Calculated properties

trigonal Ra3CdTa2O9 (P-3m1, No. 164) by r2SCAN → nearest-neighbour bond length d(Ta–O) 1.92 angstrom, nearest-neighbour bond length d(Cd–O) 2.30 angstrom, nearest-neighbour bond length d(Ra–O) 2.94 angstrom
orthorhombic Bi2I4O13 (P2_12_12_1, No. 19) by HSEsol → E_f -0.55 eV/atom
tetragonal NbRu2Ir(111) slab (P4/mmm, No. 123), top layer NbRu2Ir, then NbRu2Ir by r2SCAN → change in distance of the outermost Nb atoms from the slab midplane on relaxation -0.12 angstrom, change in distance of the outermost Ru atoms from the slab midplane on relaxation -0.07 angstrom, change in distance of the outermost Ir atoms from the slab midplane on relaxation -0.07 angstrom
pyrope (Mg3Al2Si3O12), point defect Ti_{Al}, in the growth limit that most favours this defect by r2SCAN with HSE06 band edges → formation energy in the +1 charge state with the Fermi level at the valence band maximum -3.33 eV, formation energy in the -1 charge state with the Fermi level at the valence band maximum 7.48 eV
La3Cu3Sb4 (I-43d) by r2SCAN → frequency of the strongest IR mode 133 cm-1, band strength A of the most intense IR absorption 928 km/mol, total intensity of the IR-active modes 1322 km/mol, maximum polar-mode LO frequency ωLO 170 cm-1
monoclinic La4GeAsS2 (P2/m, No. 10) by r2SCAN+rVV10 (remark: metallic, and in good metals electrons carry most of the heat) → B/G 1.70, longitudinal sound velocity vL 4.78 km/s, speed of sound (transverse waves) 2.74 km/s, average sound speed v_avg 3.05 km/s, Debye temperature θD 300 K, minimum lattice thermal conductivity κ_min 0.62 W/(m K)
hexagonal CaTe (P6_3/mmc, No. 194) by r2SCAN+SOC → r2SCAN band gap with spin-orbit coupling 1.75 eV [expt.: CaTe (Fm-3m): optical gap = 4.1 eV]
orthorhombic La3CuZn2 (Cmmm, No. 65) by r2SCAN → 5d orbital population per La atom (occupied states) 2.6, centroid of the occupied La 5d PDOS (EF = 0) -1.69 eV, 4f orbital population per La atom (occupied states) 0.2, centroid of the occupied La 4f PDOS (EF = 0) -1.13 eV, 3d orbital population per Cu atom (occupied states) 9.7, centroid of the occupied Cu 3d PDOS (EF = 0) -3.03 eV
monoclinic As2TeSe2 (C2/m, No. 12), point defect Ge_{As}, on the 4i (0.3, 0, 0.86) site by DD-RSH-CAM (remark: The perfect crystal gains by a distortion that a defect or a carrier set off in another calculation, so it is probably unstable at 0 K, and these numbers are for the undistorted form) → donor ionization energy (+1/0) 0.52 eV, transition level ε(0/-1) measured down from the CBM 0.49 eV
amorphous O71.43Ta28.57, point defect As_{Ta}, averaged over sites by HSE06 (remark: this method failed its lab check; a learned potential made the glass) → Hubbard correlation energy U_eff of the center with charge -1 -1.64 eV
tetragonal Rh2TeO6 (P4_2/mnm, No. 136) by HSE06 → calculated Eg 1.48 eV
tetragonal MoPd6Zn (P4/mmm, No. 123), neutral point defect Zn_{Pd} (next to 4 Mo and 8 Pd), 32-atom supercell, elemental reference states by PBEsol → defect formation enthalpy ΔHf -0.10 eV